Calculated properties

Compound; Symmetry; System; experiment; Functional; Result
tetragonal Ni2O4Zn; I41/a, tetragonal; 300 K; -; r²SCAN+U; "κL 22 W/mK; isotopically pure κph 23 W/mK; lattice thermal conductivity at a grain size of 100 nm 11 W/mK; lattice heat diffusivity 7.0 mm²/s; ρc_v 3.15 MJ/(m³ K); anharmonic phonon linewidth as a percentage of phonon frequency (weighted by heat capacity) 1.0"
monoclinic Li4O5Se; C2/c, monoclinic; 300 K; -; r2SCAN meta-GGA; "κL 8.2 W/mK; isotopically pure κph 8.3 W/mK; lattice thermal conductivity at a grain size of 100 nm 5.4 W/mK; lattice heat diffusivity 2.7 mm²/s; ρc_v 3.03 MJ/(m³ K); anharmonic phonon linewidth as a percentage of phonon frequency (weighted by heat capacity) 2.7"
AmAsO4; I41/a; at 300 K; -; r2SCAN meta-GGA; "lattice thermal conductivity κL in the a direction 7.4 W/mK; lattice thermal conductivity along the b axis 7.4 W/mK; lattice thermal conductivity along the c axis 6.0 W/mK"
γ′-gallium(II) selenide; -; 300 K; GaSe (P-6m2): thermal conductivity 16.2 W/(m K) (single crystal, in the basal plane, 300 K, read from curves of Guseinov & Rasulov 1966), thermal conductivity 2 W/(m K) (single crystal, along c, 300 K, read from curves of Guseinov & Rasulov 1966); r²SCAN+rVV10; "lattice thermal conductivity κL in the a direction 22 W/mK; lattice thermal conductivity along the b axis 22 W/mK; lattice thermal conductivity along the c axis 1.8 W/mK"
orthorhombic MgScSe4Y; Imma, orthorhombic; 300 K; -; r²SCAN+rVV10; "lattice thermal conductivity κL in the a direction 5.5 W/mK; lattice thermal conductivity along the b axis 5.8 W/mK; lattice thermal conductivity along the c axis 5.6 W/mK"
monoclinic CuIrO6Sr3; C2/c, monoclinic; 600 K; -; r2SCAN meta-GGA; "lattice thermal conductivity κL in the a direction 2.8 W/mK; lattice thermal conductivity along the b axis 2.0 W/mK; lattice thermal conductivity along the c axis 2.7 W/mK"
trigonal BaO8PdV2; P-3, trigonal; 600 K; -; r2SCAN meta-GGA; "lattice thermal conductivity κL in the a direction 1.7 W/mK; lattice thermal conductivity along the b axis 1.7 W/mK; lattice thermal conductivity along the c axis 1.2 W/mK"
half-Heusler ZrPdPb; F-43m; at 300 K; -; r2SCAN meta-GGA; "κL 10 W/mK; isotopically pure κph 10 W/mK; lattice thermal conductivity at a grain size of 100 nm 4.9 W/mK; lattice heat diffusivity 5.6 mm²/s; ρc_v 1.79 MJ/(m³ K); anharmonic phonon linewidth as a percentage of phonon frequency (weighted by heat capacity) 0.58"
trigonal FRhSe; P3m1, trigonal; 600 K; -; r²SCAN+rVV10; "lattice thermal conductivity κL in the a direction 12 W/mK; lattice thermal conductivity along the b axis 12 W/mK; lattice thermal conductivity along the c axis 1.4 W/mK"
tetragonal zinc cyanamide; I-42d, tetragonal; 300 K; -; r2SCAN meta-GGA; "lattice thermal conductivity κL in the a direction 6.0 W/mK; lattice thermal conductivity along the b axis 6.0 W/mK; lattice thermal conductivity along the c axis 7.2 W/mK"
BaRuTeO6; P312; at 300 K; -; r2SCAN meta-GGA; "lattice thermal conductivity κL in the a direction 6.4 W/mK; lattice thermal conductivity along the b axis 6.4 W/mK; lattice thermal conductivity along the c axis 3.2 W/mK"
monoclinic Cl2O7Pr2Ta2; C2/m, monoclinic; 600 K; -; r2SCAN meta-GGA; "κL 3.3 W/mK; isotopically pure κph 3.4 W/mK; lattice thermal conductivity at a grain size of 100 nm 2.8 W/mK; lattice heat diffusivity 1.3 mm²/s; ρc_v 2.61 MJ/(m³ K); anharmonic phonon linewidth as a percentage of phonon frequency (weighted by heat capacity) 4.1"